We ran r²SCAN on tetragonal Cu3 Nb1 Zn2 (P4/mmm, No. 123) and found that its real relative permittivity (n² − k²) at 633 nm is -7.9 and its absorptive part ε_2 of the complex permittivity for 633 nm light is 7.4.
We ran r²SCAN on tetragonal Ag1 Au2 Pt1 (P4/mmm, No. 123) and found that its imaginary part of the dielectric constant due to interband transitions at 0.5 eV is 27, its imaginary part of the dielectric constant due to interband transitions at 0.75 eV is 19, its imaginary part of the dielectric constant due to interband transitions at 1 eV is 18, its imaginary part of the dielectric constant due to interband transitions at 1.25 eV is 18, its imaginary part of the dielectric constant due to interband transitions at 1.5 eV is 17 and its imaginary part of the dielectric constant due to interband transitions at 2 eV is 15.
When orthorhombic Ag1 Ca2 F8 Ga1 (Cmmm, No. 65) is calculated with r²SCAN, the distance to the convex hull is 51 meV atom⁻¹, the cohesive energy is 4.66 eV/atom and the ρ_calc is 3.87 g/cc.
We ran r2SCAN+rVV10 on monoclinic O8 Sb3 Ta1 (Pc, No. 7) and found that its V/N is 13 Å3/atom.
We ran r2SCAN+rVV10 shifted to the HSE06 gap on cubic Cd1 Cl6 Cs2 Zn1 (Fm-3m, No. 225) and found that its long-wavelength index of refraction is 1.83, its clamped-ion dielectric permittivity ε(∞) is 3.36, its optical constant n at 589 nm is 1.87, its ν_d is 29, its photon energy hν at the 1 per micron onset of direct absorption is 3.53 eV and its calculated absorption onset relative to the band gap is 0.40 eV.
We ran r2SCAN+rVV10 on tetragonal Bi1 O1 S2 Y1 (P4/nmm, No. 129) and found that its K/G is 2.26, its speed of longitudinal sound waves is 4.42 km/s, its shear sound velocity is 2.33 km/s, its mean acoustic wave velocity is 2.61 km/s, its characteristic Debye temperature Θ is 280 K and its κ_min is 0.66 W m⁻¹ K⁻¹.
We ran r²SCAN on Mg2RhGe (R3m) and found that its imaginary part of the dielectric constant due to interband transitions at 3 eV is 8.9 and its imaginary part of the dielectric constant due to interband transitions at 5 eV is 7.4.
When orthorhombic Al3 Au4 Mg2 (Cmce, No. 64) is calculated with r²SCAN, the real relative permittivity (n² − k²) at 633 nm is -12 and the absorptive part ε_2 of the complex permittivity for 633 nm light is 14.
When hexagonal Ga3 Ti5 Zn1 (P63/mcm, No. 193) is calculated with r²SCAN, the shortest Ti–Ga distance is 2.61 Å, the shortest Ti–Zn distance is 2.69 Å and the shortest Ti–Ti distance is 2.70 Å.
We ran HSE06+D3 on hexagonal ordered In0.75Ga0.25N (P63mc, No. 186) and found that its V/N is 14 Å3/atom.
We ran r2SCAN+rVV10 on CuGa2RhS5 (Cm) and found that its ρ_calc is 4.54 g/cc, its formation energy ΔE_cp relative to the most competing phases is -3 meV atom⁻¹ and its cohesive energy is 4.22 eV/atom.
We ran r²SCAN on tetragonal Au1 Hf3 Mn2 (P4/mmm, No. 123) and found that its V/N is 18 Å3/atom.
When monoclinic Cr2 Ir1 V8 (C2/m, No. 12) is calculated with r²SCAN, the C44 is 77.2 GPa, the C55 is 106 GPa, the C66 is 84.6 GPa, the C15 is 18.6 GPa, the C25 is -25.1 GPa and the C35 is 7.6 GPa.
We ran r²SCAN on monoclinic Br2 F3 Pu2 (C2/m, No. 12) and found that its electron band mass is 29.00 m_e.
When CsRbK4I6 (C2/m) is calculated with PBEsol, the ΔH_f is -1.6 eV/atom.
We ran rMS-RPBEl on monoclinic Al1 Co1 Fe2 Sc2 (C2/m, No. 12) and found that its density of electronic states g(E) within roughly 0.4 eV on either side of the Fermi level is 0.722 states/eV per atom, its spin polarization near the Fermi level is -14.20 % and its maximum local spin moment is 1.881 Bohr magnetons.
We ran r2SCAN+rVV10 on the body-centered cubic W(110)/Sb(0001) interface, lattice match 2 and found that its interfacial work of separation is 1.82 J/m², its shortest interatomic distance across the interface is 2.66 Å and its contact potential difference Φ(film) − Φ(substrate) is 0.792 eV.
When Ag2Se (Pnma) is calculated with r²SCAN, the V/N is 20 Å3/atom. In the lab, Ag2Se (P212121) shows a volume of 19.86 Å³/atom (290 K, diffraction).
We ran r²SCAN on inverse spinel magnesium orthostannate (Imma, No. 74) (remark: the crystal is unstable) and found that its ΔE for O2 release is 5.61 eV per molecule.
When monoclinic Ge1 Li2 S3 Se1 Sr1 (Cm, No. 8) (on the lattice of Li2BaGeS3Se) is calculated with HSE06, the electron band mass is 0.43 m_e.
When Sc2MgPd2Zn2 (C2/m) is calculated with r²SCAN, the L* (CIELAB colour) is 79, the colour parameter a* is 0.00, the color parameter b* is 9 and the chroma C* is 9.
When tetragonal As2 Ce1 Rh2 (P4/nmm, No. 129) is calculated with r²SCAN, the n(Ce 5d) per atom summed over filled states is 2.2, the occupied Ce 5d band center relative to the Fermi level is -2.82 eV, the n(Ce 4f) per atom summed over filled states is 1.2, the occupied Ce 4f band center relative to the Fermi level is -0.51 eV, the n(Rh 4d) per atom summed over filled states is 8.3 and the occupied Rh 4d band center relative to the Fermi level is -3.01 eV.
We ran HSE06 on monoclinic Ca1 Na2 S4 Zn2 (C2/m, No. 12) and found that its calculated smallest valence-to-conduction band separation at the same k-point is 3.43 eV and its calculated band gap with SOC is 3.31 eV.
We ran optB86b-vdW on monoclinic S2 Se1 Zr1 (P21/m, No. 11) and found that its exfoliation energy is 22.5 meV/Å^2.